DFT results

GGA-PBEsol run on Co-Pd-Al compound Co₄PdAl₅ (space group No. 123), (101) face, film 8.3 angstroms in thickness finished: surface energy γ = 2.8 J m-2
r²SCAN run on iron boride (Fe₅B₃) (space group No. 140) finished: maximum phonon wavenumber = 717 1/cm, first moment of the normalized phonon density of states = 350 1/cm, Debye temp. (from avg. phonon frequency) = 671 K, maximum phonon gap = 79 1/cm, zero-point vibrational energy = 65.1 meV atom⁻¹, gravimetric heat capacity at constant volume (298 K) = 0.499 J/g·K
r2SCAN with HSE06 band edges run on cadmium beryllium oxide (Cd₂BeO₃) (space group No. 36), H interstitial (Hᵢ), at the chemical potential limit most favorable to the defect finished: energy of defect formation with the Fermi level at the gap centre = -0.07 eV
SOGGA run on Mg-Nb-Ga compound MgNbGa₂ (space group No. 123) finished: C13 = 91.22 GPa, C33 = 184.7 GPa, C44 = 81.58 GPa, Poisson's ratio (Voigt–Reuss–Hill average) = 0.274, longitudinal sound velocity vl (polycrystalline) = 5.421 km/s, vt (polycrystal) = 3.026 km/s
HSE06 + SOC run on Rh2O3(II)-type Al₂O₃, electrons in the conduction band finished: absolute Seebeck coefficient S(T = 900 K) at doping level N = 1e+18 cm⁻³ = -509 uV/K, absolute Seebeck coefficient S(T = 900 K) at doping level N = 1e+19 cm⁻³ = -313 uV/K, absolute Seebeck coefficient S(T = 900 K) at doping level N = 1e+20 cm⁻³ = -136 uV/K
r²SCAN run on YRh4B4 (space group P42/nmc) finished: F_vib including zero-point energy at 50 K = 54 meV atom⁻¹, F_vib including zero-point energy at 100 K = 52 meV atom⁻¹, F_vib including zero-point energy at 200 K = 40 meV atom⁻¹, F_vib including zero-point energy at 298 K = 19 meV atom⁻¹, F_vib including zero-point energy at 600 K = -82 meV atom⁻¹, F_vib including zero-point energy at 1000 K = -274 meV atom⁻¹
HSE06 + SOC run on In₅CuSe₄S₄ (space group No. 111) finished: ratio of electrical conductivity to relaxation time at 900 K without doping = 0.0029 ×10¹⁸ per Ω m s
r²SCAN run on SrBAsO₅ (space group No. 144), (10-10) face finished: surface energy γ = 0.6 J m-2
r²SCAN run on Ba2LuCu3O6 (space group P4/mmm) finished: stiffness coefficient c11 = 244 GPa, stiffness coefficient c12 = 116 GPa, stiffness coefficient c13 = 53.4 GPa, stiffness coefficient c33 = 119 GPa, stiffness coefficient c44 = 26.8 GPa, stiffness coefficient c66 = 89.5 GPa
r2SCAN+rVV10 run on I4/mcm Nb5Ge3(110) on Fd-3m C(110) finished: smallest cross-interface atomic separation = 1.97 Å
evGW0@PBEsol run on zinc indium selenide (ZnIn₂Se₄) (space group No. 111), (001) biaxial strain, ε∥ = +2%, ε⊥ = 0 finished: calculated VBM–CBM gap = 1.7 eV [measured: unstrained ZnIn2Se4 (I-4): band gap 1.82 eV]
HSEsol run on Mg-Y-Au compound MgYAu₂ (space group No. 194) finished: density of states within about 0.4 eV of the Fermi energy = 0.443 states/eV per atom